Calculated properties

tetragonal Mo₂Nb [I4/mmm]; PBEsol; lowest optical phonon at the zone centre (negative if imaginary) 194.9 cm⁻¹; mean linear thermal expansion coefficient at 300 K 4.971 10⁻⁶/K; thermal expansion coefficient across the c axis at 300 K 4.837 10⁻⁶/K; thermal expansion coefficient along the c axis at 300 K 5.240 10⁻⁶/K; mean Grüneisen parameter at 300 K 1.525; heat capacity at constant pressure at 300 K 70.71 J/(mol K)
wurtzite InSb, wurtzite-type initial configuration; PET-OMAD-S (machine-learned potential); lowest optical phonon at the zone centre (negative if imaginary) 32.89 cm⁻¹; mean linear thermal expansion coefficient at 300 K -1.036 10⁻⁶/K; thermal expansion coefficient across the c axis at 300 K -2.957 10⁻⁶/K; thermal expansion coefficient along the c axis at 300 K 2.806 10⁻⁶/K; mean Grüneisen parameter at 300 K -0.120; heat capacity at constant pressure at 300 K 48.40 J/(mol K); vs experiment: InSb (F-43m): linear thermal expansion coefficient 5.04 10⁻⁶/K (300 K, handbook value), Grüneisen parameter 0.5 (298 K), heat capacity 11.82 cal/(mol K) (298 K); InSb (zincblende, F-43m): linear thermal expansion coefficient 4.9 10⁻⁶/K (300 K)
tetragonal AsTa [I4₁md]; PBEsol; lowest optical phonon at the zone centre (negative if imaginary) 125.3 cm⁻¹; mean linear thermal expansion coefficient at 300 K 5.998 10⁻⁶/K; mean Grüneisen parameter at 300 K 1.513; heat capacity at constant pressure at 300 K 46.70 J/(mol K); entropy at 298.15 K 60.24 J/(mol K)
wurtzite AlN [P63mc]; PET-OMAD-S (machine-learned potential); lowest optical phonon at the zone centre (negative if imaginary) 224.5 cm⁻¹; mean linear thermal expansion coefficient at 300 K 3.367 10⁻⁶/K; thermal expansion coefficient across the c axis at 300 K 4.190 10⁻⁶/K; thermal expansion coefficient along the c axis at 300 K 1.720 10⁻⁶/K; mean Grüneisen parameter at 300 K 0.799; heat capacity at constant pressure at 300 K 30.84 J/(mol K); vs experiment: linear thermal expansion coefficient 5.7 10⁻⁶/K (hexagonal), linear thermal expansion coefficient 5.3 10⁻⁶/K (hexagonal, in the basal plane), linear thermal expansion coefficient 4.2 10⁻⁶/K (along c, 293 to 1073 K), heat capacity 30.6 J/(mol K) (wurtzite, 300 K)